We ran r2SCAN+rVV10 on monoclinic CrPS3 [C2/m, no. 12] and found that its volume per atom is 20 Å³ per atom.

When Li2MoAgB4 [P-6m2] is calculated with r2SCAN+rVV10, the magnetization M is 0.0 Bohr magnetons per atom.

We ran r²SCAN on cubic LaGa6 [Pm-3m, no. 221] and found that its mass density is 4.702 g cm⁻³, its ⟨dNN⟩ is 2.549 Å, its unit cell dimension a is 5.817 Å and its mean bond length between the Ga site and its 5 nearest neighbours is 2.463 Å.

When sapphire (aluminum oxide) is calculated with r²SCAN, the G-modulus is 165 GPa and the Young's modulus is 407 GPa. In experiments on it, the shear modulus is 162 GPa (isotropic average) and the Young's modulus is 400 GPa (corundum, ceramic, sintered).

When ordered Hf0.5Zr0.5O2 [I4_1/a, no. 88] (+1.5% axial strain in the [001] direction) is calculated with SevenNet-l3i5 (machine-learned potential), the strain energy is 1.814 meV per atom and the σ (uniaxial, tension positive) is 3.274 GPa.

When Th2PaSbO5 [P4/nmm] is calculated with r2SCAN+rVV10, the formation energy is -3.6 eV/atom.

We ran GGA-PBE on CuAu-ordered Ga0.5Al0.5N and found that its formation energy is -0.9 eV/atom.

We ran r²SCAN on KCu2As4 [I4/mmm] and found that its magnetization M is 0.0 Bohr magnetons per atom.

When dolomite-type barium titanium borate is calculated with r2SCANh, the volume per atom is 12 Å³ per atom. As measured, it has a volume of 11.92 Å³/atom (diffraction).

We ran PBE+D3(BJ) on a sheet of rhombohedral ZrSSe [R3m, no. 160] (2-layer-thick film) and found that its cleaving energy is 0.4 J/m².

We ran HSE on Ce2SbON [Cmme] and found that its calculated band-gap energy is 0.3 eV.

When hexagonal boron nitride (BN) [P-6m2, no. 187] is calculated with r²SCAN, the magnetization M is 0.0 Bohr magnetons per atom.

When Zn2(AsO3)(OH) [P1] is calculated with r²SCAN, the volume per atom is 15 Å³ per atom.

When A15 V3Ge [Pm-3n] is calculated with GGA-PBEsol, the formation energy is -0.4 eV/atom. Measurements on it find a formation enthalpy of -141.2 kJ/mol (cubic, 298 K).

We ran r²SCAN on monoclinic InGaAl2Sb4(010) surface [Cm, no. 8] (11.0 Å thick film) and found that its valence band maximum below the vacuum level is 4.9 eV.

We ran at 1064 nm, r2SCAN carried to HSE06's gap by Miller's rule on triclinic metaboric acid (HBO2) [P1, no. 1] (wavelength: 1064) and found that its highest phase-matchable effective SHG coefficient at 1064 nm is 1.02 pm/V, its nonlinear optical figure of merit d²/n³ for phase matching at 1064 nm is 0.26 pm²/V², its powder d_eff (λ = 1064 nm) is 0.92 pm/V and its largest nonlinear optical coefficient d at 1064 nm with all waves polarised in the same direction is 1.68 pm/V.

When monoclinic (C6H8N2)(I2) [C2/m, no. 12] is calculated with r2SCAN+D4, the mass density is 2.39 g cm⁻³ and the decomposition energy ΔEd (compound minus competing phases) is 323 meV per atom.

When monoclinic AlReO4 [P2/c, no. 13] is calculated with r²SCAN, the magnetization M is 0.0 Bohr magnetons per atom.

When tetragonal TaCo2Al [P4/mmm, no. 123] is calculated with r²SCAN, the lowest zone-center optical phonon frequency (negative if imaginary) is 146.0 1/cm.

When trigonal Y3Cu2Au [P-3m1, no. 164] is calculated with GGA-PBEsol, the mass density is 7.806 g cm⁻³, the ⟨dNN⟩ is 2.941 Å, the unit cell dimension a is 4.904 Å, the c is 6.034 Å, the average distance between Cu and its 8 nearest neighbours is 3.005 Å and the average distance between Au and its 8 nearest neighbours is 3.015 Å.

We ran GGA-PBEsol on smithsonite (zinc carbonate) (remark: without LO-TO splitting) and found that its highest Γ-point phonon frequency is 1404 1/cm. When it is measured, the highest zone-centre phonon is 1408 cm⁻¹ (powder, Raman).

We ran r²SCAN on YPdPt2 [P4/mmm] and found that its mass density is 14.14 g cm⁻³, its decomposition energy ΔEd (compound minus competing phases) is -5 meV per atom, its cohesive energy is 5.91 eV/atom and its density of states at the Fermi energy is 0.61 per eV per atom.

We ran PET-OMat-S+D3(BJ) (machine-learned potential) on trigonal ordered Sc0.5In0.5N [P3m1, no. 156] and found that its K0 is 134 GPa.

We ran r2SCAN with the coupling to phonons on Li2PdH3 [Immm] and found that its linear specific heat coefficient at the r2SCAN level is 3.03 mJ/(mol K²).

We ran r2SCAN+rVV10 on tetragonal scandium monotelluride (ScTe) [P4/nmm, no. 129] and found that its calculated band-gap energy is 0.0 eV.

When rock-salt MgSe [Fm-3m] is calculated with GW (G0W0 from LDA), the calculated min. direct gap is 3.590 eV. Measurements on MgSe (zinc blende, F-43m) find a band gap of 4.05 eV (300 K).

When rhombohedral ordered Na0.5Li2.5Sb [R-3m, no. 166] is calculated with r²SCAN, the volume per atom is 19 Å³ per atom.

We ran GGA-PBEsol on aluminum arsenide (AlAs) and found that its unit cell dimension a is 5.679 Å, its mass density is 3.695 g cm⁻³ and its ⟨dNN⟩ is 2.459 Å. In the lab, it shows a = 5.66 Å (cubic, single crystal, 300 K) and a density of 3.76 g/cm³ (zincblende).

When Hg5As2I4 [I-4] is calculated with r2SCAN+rVV10, averaged at 300 K, the avg. mh* is 1.48 m_e.

When 3R-silver indium oxide ((0001) biaxial strain, ε = +1%) is calculated with GGA-PBEsol, the polycrystalline shear modulus in the Voigt-Reuss-Hill approximation is 31.51 GPa, the Young's modulus (Voigt–Reuss–Hill average) is 86.84 GPa, the elastic stiffness constant C11 is 164.4 GPa, the elastic stiffness constant C12 is 68.30 GPa and the elastic stiffness constant C13 is 86.99 GPa.

We ran PW91 on B1 tantalum carbide (+2.4% axial strain in the [001] direction) and found that its electronic DOS in a window of about ±0.2 eV centered on the Fermi energy is 0.320 states/eV per atom, its Fermi-surface average of vF is 9.441 10⁵ m/s, its Drude plasma energy ħω_p averaged over directions is 8.167 eV, its ab-plane unscreened plasma frequency is 8.229 eV, its c-axis unscreened plasma energy is 8.040 eV and its orientationally averaged ρλ figure of merit is 7.075 10⁻¹⁶ Ω m². In experiments on unstrained TaC (Fm-3m), the plasma energy is 7.9 eV (fit to optical phase data).

We ran PBEsol on HSE06 bands+SOC on half-Heusler HfPtGe [F-43m] (+1.6% uniaxial strain along [001]) and found that its isotropically averaged electron mobility μe at 300 K is 66.99 cm²/Vs, its longitudinal electron mobility (parallel to stress, 300 K) is 76.18 cm²/Vs, its average μe perpendicular to the stress direction at T = 300 K is 62.39 cm²/Vs, its direction-averaged hole drift mobility at 300 K is 232.2 cm²/Vs, its μp (∥ stress, 300 K) is 209.8 cm²/Vs and its mean hole mobility transverse to the applied stress at 300 K is 243.4 cm²/Vs.